Computed values

W<sub>2</sub>MoN<sub>3</sub> in P-6m2, #187; PBEsol; elastic constant C33 724.8 GPa; elastic constant C44 105.2 GPa; Drude plasma energy (mean over directions) 7.107 eV; Drude plasma energy (in the basal plane) 7.122 eV; Drude plasma energy (along c) 7.077 eV; resistivity times mean free path, ρλ (mean over directions) 6.145 10⁻¹⁶ Ω m²
ordered Ga<sub>0.5</sub>Al<sub>0.5</sub>P in P3m1, #156, +2% strain applied along the [0001] axis; PBEsol; elastic constant C33 172.6 GPa; elastic constant C44 38.19 GPa; energy relative to the unstrained cell 4.076 meV/atom; uniaxial stress, positive in tension 3.228 GPa; Poisson's ratio (Hill average) 0.252; longitudinal speed of sound in a polycrystal 6.714 km/s
HfNb<sub>2</sub>CN<sub>2</sub> in P-3m1, #164; r²SCAN; elastic constant C33 464.4 GPa; elastic constant C44 197.2 GPa; Drude plasma energy (mean over directions) 6.938 eV; Drude plasma energy (in the basal plane) 7.310 eV; Drude plasma energy (along c) 6.129 eV; resistivity times mean free path, ρλ (mean over directions) 8.180 10⁻¹⁶ Ω m²
LiAsF<sub>6</sub> in R-3, #148; PBEsol; elastic constant C33 56.88 GPa; elastic constant C44 20.96 GPa; longitudinal speed of sound in a polycrystal 3.514 km/s; transverse speed of sound in a polycrystal 2.279 km/s; elastic Debye temperature 325.5 K
W<sub>3</sub>Ta in P4<sub>2</sub>/mmc, #131; r²SCAN; elastic constant C33 504.7 GPa; elastic constant C44 73.68 GPa; Poisson's ratio (Hill average) 0.329; longitudinal speed of sound in a polycrystal 4.854 km/s; transverse speed of sound in a polycrystal 2.450 km/s; elastic Debye temperature 320.6 K
CaCo<sub>2</sub>Ge<sub>2</sub> in I4/mmm, #139; PBEsol; elastic constant C33 163.2 GPa; elastic constant C44 70.64 GPa; Poisson's ratio (Hill average) 0.244; longitudinal speed of sound in a polycrystal 5.550 km/s; transverse speed of sound in a polycrystal 3.230 km/s; elastic Debye temperature 426.4 K
ordered Mg<sub>0.5</sub>Hg<sub>0.5</sub>Se<sub>0.5</sub>Te<sub>0.5</sub> in R3m, #160; PBEsol; elastic constant C33 60.96 GPa; elastic constant C44 11.19 GPa; Poisson's ratio (Hill average) 0.354; longitudinal speed of sound in a polycrystal 3.201 km/s; transverse speed of sound in a polycrystal 1.522 km/s; elastic Debye temperature 163.2 K
delafossite AgInO<sub>2</sub> in R-3m, #166; PBEsol; elastic constant C33 320.8 GPa; elastic constant C44 11.10 GPa; Poisson's ratio (Hill average) 0.384
ordered Mg<sub>0.5</sub>Zn<sub>0.5</sub>O in R3m, #160, ε<sub>biax</sub> = -0.75% in the (0001) plane; PBEsol; elastic constant C33 233.3 GPa; elastic constant C44 33.52 GPa; energy relative to the unstrained cell 1.415 meV/atom; mean in-plane stress, positive in tension -1.927 GPa; Poisson's ratio (Hill average) 0.365; longitudinal speed of sound in a polycrystal 6.688 km/s
Nb4CN3 in P4/mmm; r²SCAN; elastic constant C33 677.8 GPa; elastic constant C44 107.5 GPa; Poisson's ratio (Hill average) 0.284; longitudinal speed of sound in a polycrystal 8.097 km/s; transverse speed of sound in a polycrystal 4.447 km/s; elastic Debye temperature 666.3 K
CuAlTe2 in R-3m; r²SCAN; elastic constant C33 189.5 GPa; elastic constant C44 2.15 GPa; Poisson's ratio (Hill average) 0.383
Ta<sub>2</sub>Re<sub>3</sub> in R-3m, #166; PBEsol; elastic constant C33 521.3 GPa; elastic constant C44 151.1 GPa; Drude plasma energy (mean over directions) 6.409 eV; Drude plasma energy (in the basal plane) 6.352 eV; Drude plasma energy (along c) 6.521 eV; resistivity times mean free path, ρλ (mean over directions) 8.413 10⁻¹⁶ Ω m²
aluminum chloride in R-3c; PBEsol; elastic constant C33 109.3 GPa; elastic constant C44 42.20 GPa; longitudinal speed of sound in a polycrystal 5.622 km/s; transverse speed of sound in a polycrystal 3.523 km/s; elastic Debye temperature 425.9 K
A-type La<sub>2</sub>O<sub>3</sub>; PBEsol; elastic constant C33 133.8 GPa; elastic constant C44 64.57 GPa; Poisson's ratio (Hill average) 0.342; longitudinal speed of sound in a polycrystal 5.193 km/s; transverse speed of sound in a polycrystal 2.547 km/s; elastic Debye temperature 337.9 K [lab value: Debye temperature 433 K]
ordered In<sub>0.5</sub>Sc<sub>0.5</sub>N in P3m1, #156; PBEsol; elastic constant C33 158.1 GPa; elastic constant C44 48.76 GPa; Poisson's ratio (Hill average) 0.348; longitudinal speed of sound in a polycrystal 6.178 km/s; transverse speed of sound in a polycrystal 2.982 km/s; elastic Debye temperature 407.3 K
AlB2-type ZrB2 in P6/mmm; PBEsol; elastic constant C33 450.4 GPa; elastic constant C44 262.7 GPa; Poisson's ratio (Hill average) 0.136; longitudinal speed of sound in a polycrystal 9.607 km/s; transverse speed of sound in a polycrystal 6.234 km/s; elastic Debye temperature 942.1 K [lab value: C33 436 GPa (hexagonal), C44 247.5 GPa (single crystal, 300 K), Poisson's ratio 0.144 (298 K), Debye temperature 585 K (calorimetric, low temperature, acoustic modes only convention, low-temperature heat capacity)]
Mg2Ni3B in R-3m; r²SCAN; elastic constant C33 285.3 GPa; elastic constant C44 63.52 GPa; Drude plasma energy (mean over directions) 4.055 eV; Drude plasma energy (in the basal plane) 3.050 eV; Drude plasma energy (along c) 5.544 eV; resistivity times mean free path, ρλ (mean over directions) 13.40 10⁻¹⁶ Ω m²
Ta2PtAl5 in P4/mmm; PBEsol; elastic constant C33 224.8 GPa; elastic constant C44 56.87 GPa; Poisson's ratio (Hill average) 0.319; longitudinal speed of sound in a polycrystal 5.082 km/s; transverse speed of sound in a polycrystal 2.623 km/s; elastic Debye temperature 348.9 K
theta-Al2Cu in I4/mcm; PBEsol; elastic constant C33 194.7 GPa; elastic constant C44 28.70 GPa; Poisson's ratio (Hill average) 0.324; longitudinal speed of sound in a polycrystal 6.090 km/s; transverse speed of sound in a polycrystal 3.109 km/s; elastic Debye temperature 425.5 K [lab value: Poisson's ratio 0.34 (4.2 K, ultrasonic pulse-echo), Debye temperature 402 K (single crystal, from elastic constants, pulse-echo-overlap elastic constants at 4.2 K)]
Hf<sub>2</sub>Ge in I4/mcm, #140; PBEsol; elastic constant C33 279.8 GPa; elastic constant C44 119.0 GPa; Poisson's ratio (Hill average) 0.218; longitudinal speed of sound in a polycrystal 4.684 km/s; transverse speed of sound in a polycrystal 2.814 km/s; elastic Debye temperature 348.9 K
Nb<sub>2</sub>TaC<sub>3</sub> in P-3m1, #164; PBEsol; elastic constant C33 560.8 GPa; elastic constant C44 260.0 GPa; Drude plasma energy (mean over directions) 7.136 eV; Drude plasma energy (in the basal plane) 7.169 eV; Drude plasma energy (along c) 7.068 eV; resistivity times mean free path, ρλ (mean over directions) 7.913 10⁻¹⁶ Ω m²
2H-SnS2 in P-3m1, at 6 GPa; PBE+D3(BJ); elastic constant C33 85.51 GPa; elastic constant C44 27.78 GPa; Poisson's ratio (Hill average) 0.297 [lab value: SnS2 (2H (also labelled 1T), trigonal berndtite, P-3m1) at ambient pressure: C33 39 GPa (single crystal, 295 K, rho*v_L^2 from time-domain Brillouin scattering velocity)]
GaBP<sub>2</sub> in P3m1, #156; PBEsol; elastic constant C33 310.9 GPa; elastic constant C44 66.13 GPa; Poisson's ratio (Hill average) 0.207; Vickers hardness (empirical estimate) 12.32 GPa; longitudinal speed of sound in a polycrystal 7.619 km/s; transverse speed of sound in a polycrystal 4.630 km/s
ordered In<sub>0.5</sub>Al<sub>0.5</sub>N in P3m1, #156; PBEsol; elastic constant C33 332.8 GPa; elastic constant C44 62.08 GPa; Poisson's ratio (Hill average) 0.297; Vickers hardness (empirical estimate) 11.44 GPa; longitudinal speed of sound in a polycrystal 6.938 km/s; transverse speed of sound in a polycrystal 3.725 km/s